Values from experiment

compound, source, volume of the conventional unit cell [Å³]
"ThCu2 (P6/mmm, Z = 1, diffraction)", measured, 57.87
"PdSe2 (orthorhombic puckered pentagonal layered, Pbca, 12 atoms per cell, single crystal, 300 K, Pbca setting, single-crystal X-ray diffraction)", measured, 263.6
"In4Se3 (Pnnm, 28 atoms per cell, powder X-ray diffraction)", measured, 767.6
"Tl2Ba2CaCu2O8 (tetragonal, I4/mmm, 30 atoms per cell)", measured, 435.7
"PuP (rocksalt, Fm-3m, 8 atoms per cell, in equilibrium with plutonium)", measured, 181
"K2Na2Eu4Ta2O13 (C2/c, 92 atoms per cell, 294 K, diffraction)", measured, 1369
"TiIr3 (AuCu3 type, Pm-3m, 4 atoms per cell)", measured, 57.42
"CaAl2Si2H4O10 (Cmcm, 76 atoms per cell, 296 K, diffraction)", measured, 675.7